{"formula": "rhombohedral B₃Ba₃InO₉", "sg": "R-3, No. 148", "case": "valence-band holes", "xc": "HSE06+SOC", "remark": "The holes are so heavy that they may hop rather than move in bands, which the calculation assumes", "thermoelectric power at room temperature and a carrier density of 1e+18 cm⁻³ [μV/K]": 793, "thermoelectric power at room temperature and a carrier density of 1e+19 cm⁻³ [μV/K]": 594, "thermoelectric power at room temperature and a carrier density of 1e+20 cm⁻³ [μV/K]": 396, "thermoelectric power at room temperature and a carrier density of 1e+21 cm⁻³ [μV/K]": 199}
{"formula": "rhombohedral AsBi₄La₈Te₃", "sg": "R-3m, No. 166", "xc": "r²SCAN+rVV10", "elastic constant C11 [GPa]": 99.3, "elastic constant C12 [GPa]": 30.2, "elastic constant C13 [GPa]": 45.3, "elastic constant C33 [GPa]": 82.4, "elastic constant C44 [GPa]": 49.8, "elastic constant C14 [GPa]": -21.4}
{"formula": "MnAsTe2", "sg": "R-3m", "case": "1 + 1 superlattice", "xc": "WC", "total magnetic moment per atom [μ_B/atom]": 1.08}
{"formula": "orthorhombic Ga₄Sr₃", "sg": "Immm, No. 71", "case": "(0 0 1) face, outermost layer Sr, subsurface Ga", "xc": "DFT (r2SCAN)", "specific surface energy [J/m2]": 0.40}
{"formula": "monoclinic C₇H₈N₂OS", "sg": "P2₁/c, No. 14", "xc": "r²SCAN+rVV10", "hole effective mass along [100] [m0]": 10, "hole mass along the b-axis [m0]": 23}
{"formula": "monoclinic Se₃Sn₂TeY₆", "sg": "C2/m, No. 12", "xc": "r²SCAN+rVV10", "5s orbital population per Te atom (occupied states)": 1.6, "Te 5s-band center vs. EF (occupied states) [eV]": -12.67, "5p orbital population per Te atom (occupied states)": 4.5, "Te 5p-band center vs. EF (occupied states) [eV]": -4.28, "4p orbital population per Se atom (occupied states)": 4.6, "Se 4p-band center vs. EF (occupied states) [eV]": -4.85}
{"formula": "trigonal MgO₃Zn₂", "sg": "P3m1, No. 156", "case": "+2.4% [11-20] uniaxial strain, lateral dimensions fixed", "xc": "r²SCAN+D3(BJ)", "elastic strain energy [meV per atom]": 4.393, "axial stress under uniaxial loading (tensile positive) [GPa]": 4.934}
{"formula": "tetragonal Cr₂Rh₃", "sg": "I4/mmm, No. 139", "xc": "DFT (r2SCAN)", "EFG tensor eigenvalue Vzz for Cr [×10²¹ V/m²]": -1.38, "asymmetry parameter η of the Cr EFG tensor": 0.03, "magnitude of CQ(Cr) [MHz]": 5.01, "highest ν_NQR(Cr) [MHz]": 2.50}
{"formula": "tetragonal CdMg₂SeTe₂", "sg": "I-4m2, No. 119", "xc": "HSEsol", "computed smallest direct gap [eV]": 2.189}
{"formula": "double perovskite lanthanum magnesium titanate", "case": "aluminum on the titanium site (Al_Ti), at the defect's most favorable μ limit", "xc": "r²SCAN with HSE06 band edges", "formation energy in the -1 charge state with the Fermi level at the valence band maximum [eV]": 2.09}
{"formula": "monoclinic Mg₈O₁₆V₅", "sg": "C2/m, No. 12", "case": "(0 1 -1) face, on: anion", "xc": "r²SCAN+U", "energy of adsorption Ead of H bound to an anion [eV]": -0.77}
{"formula": "tetragonal Al₂CoFeMn₂Rh₂", "sg": "P-4m2, No. 115", "xc": "DFT (PBEsol)", "total magnetic moment per atom [μ_B/atom]": 0.88}
{"formula": "a-Ge₃₇Te₆Se₅₇ (at.%)", "xc": "r²SCAN+rVV10", "remark": "a learned potential made the glass", "ρ [g/cc]": 4.421, "Young's modulus of elasticity [GPa]": 19.664, "average number of nearest neighbors per atom": 2.713, "avg. bond length [angstrom]": 2.417, "formation energy E_f [eV per atom]": -0.167}
{"formula": "HfZrCuSi4", "sg": "Cmcm", "xc": "DFT (r2SCAN)", "mean atoms-in-molecules (AIM) charge on Hf [e]": 1.45, "mean atoms-in-molecules (AIM) charge on Zr [e]": 1.48, "mean atoms-in-molecules (AIM) charge on Cu [e]": -0.28, "mean atoms-in-molecules (AIM) charge on Si [e]": -0.66}
{"formula": "monoclinic Cs₂HgS₂", "sg": "C2/m, No. 12", "xc": "the RPA on formation and cohesion (on r²SCAN's orbitals)", "random-phase-approximation (RPA) formation energy [eV per atom]": -1.02}
{"formula": "tetragonal B₂Nb₂Ta", "sg": "P4/mbm, No. 127", "xc": "DFT (r2SCAN)", "rms electron velocity at the Fermi level [10⁵ m/s]": 6.27, "ωp (E ∥ a) [eV]": 4.12, "plasma frequency along the b axis [eV]": 4.12, "unscreened plasma frequency along c [eV]": 5.47}
{"formula": "Y3PtIn5", "sg": "P-62m", "case": "(10-10) surface, 12.8 Å film", "xc": "PET-OMat-S (machine-learned potential)", "specific surface energy [J/m2]": 0.87}
{"formula": "orthorhombic Be₃MgS₃Se", "sg": "Pmm2, No. 25", "xc": "mBEEF", "E_form [eV per atom]": -1.18}
{"formula": "Ba2In3Ge", "sg": "Pmm2", "xc": "DFT (r2SCAN)", "4s orbital population per Ge atom (occupied states)": 1.4, "Ge 4s-band center vs. EF (occupied states) [eV]": -8.50, "4p orbital population per Ge atom (occupied states)": 3.3, "Ge 4p-band center vs. EF (occupied states) [eV]": -2.29}
{"formula": "Ge–AlGaAs (Al fraction 0.5) heterointerface (substrate: GaAs(110))", "xc": "HSE06+SOC", "VBO (first layer relative to the second layer) [eV]": 0.916, "computed energy gap of the first layer [eV]": 0.711, "computed energy gap of the second layer [eV]": 1.943}
{"formula": "rhombohedral Fe₄NiO₈Zn", "sg": "R3m, No. 160", "xc": "DFT (r2SCAN)", "average spin moment ms per Ni site including the moments it induces [Bohr magnetons]": 1.77}
{"formula": "Sr3CaO4", "sg": "Pm-3m", "xc": "DFT (r2SCAN)", "E_form [eV per atom]": -3.00}
{"formula": "orthorhombic Cd₂HgS₃", "sg": "Cmc2₁, No. 36", "case": "(1 0 0) face, outermost layer CdS, subsurface CdS, from the bulk band edges", "xc": "r²SCAN+rVV10", "E_vac − E_VBM [eV]": 6.16}
{"formula": "tetragonal B₃CoFe₃", "sg": "I4₁/amd, No. 141", "xc": "DFT (r2SCAN)", "E_form [eV per atom]": -0.23}
{"formula": "monoclinic AlCl₆In", "sg": "C2, No. 5", "xc": "r²SCAN+D3(BJ)", "E_form [eV per atom]": -1.62}
{"formula": "tetragonal BNi₂Ru₄Ti₂", "sg": "I4/mmm, No. 139", "xc": "DFT (r2SCAN)", "average DOS within approximately ±0.2 eV of the Fermi level [states/eV per atom]": 0.499, "Hill-averaged shear modulus GH [GPa]": 114.4, "Hill Young's modulus EH [GPa]": 297.9, "elastic stiffness c11 [GPa]": 416.2, "elastic stiffness c12 [GPa]": 148.1, "elastic stiffness c13 [GPa]": 203.7}
{"formula": "A15 V3Ge", "sg": "Pm-3n", "case": "-0.5% uniaxial strain along [001]", "xc": "hybrid DFT (HSE06)", "atomic volume [A^3/atom]": 13.1, "experiment": "unstrained V3Ge (Pm-3n): volume = 13.65 Å³/atom (diffraction)"}
{"formula": "orthorhombic Cu₄IrZn₃", "sg": "Immm, No. 71", "xc": "DFT (r2SCAN)", "Re(ε) at 633 nm": -7.6, "imaginary part of the dielectric function at 633 nm": 18}
{"formula": "tetragonal Cu₄Ti₃", "sg": "I4/mmm, No. 139", "xc": "DFT (r2SCAN)", "pressure dependence ∂νi/∂P of the highest-frequency vibration [cm-1/GPa]": 3.2, "mode Grüneisen parameter γ of the highest optical phonon": 1.46, "lowest mode Grüneisen constant from 50 cm-1 upwards": 1.2, "bulk modulus [GPa]": 148}
{"formula": "cubic F₁₂Mg₃MnTl₄", "sg": "Im-3m, No. 229", "xc": "r²SCAN+U", "6s orbital population per Tl atom (occupied states)": 1.9, "Tl 6s-band center vs. VBM (occupied states) [eV]": -2.35, "6p orbital population per Tl atom (occupied states)": 0.5, "Tl 6p-band center vs. VBM (occupied states) [eV]": -3.94, "3d orbital population per Mn atom (occupied states)": 5.1, "Mn 3d-band center vs. VBM (occupied states) [eV]": -1.47}
{"formula": "VOBr", "sg": "Pmmn", "case": "at 600 K", "xc": "r²SCAN+U+rVV10", "median velocity of phonons carrying heat along the best-conducting direction [km/s]": 2.5, "median lifetime of heat-carrying phonons along the direction of highest thermal conductivity [ps]": 2.4}
{"formula": "orthorhombic Ag₂CdGeS₂Te₂", "sg": "Fmm2, No. 42", "xc": "DFT-LDA", "computed band gap [eV]": 0.00}